First-principles data

Calculations on tetragonal Fe4ScGe2 (P4_2/mnm) with DFT-r2SCAN yield an average QTAIM charge of Sc of 1.58 e, an average QTAIM charge of Fe of 0.06 e and an average QTAIM charge of Ge of -0.91 e. Calculations on sphalerite-type CdSe with DFT-r2SCAN yield a cell volume per atom of 28.8 Å^3/atom. Experiment gives CdSe (P63mc) a volume of 28.05 Å³/atom (diffraction).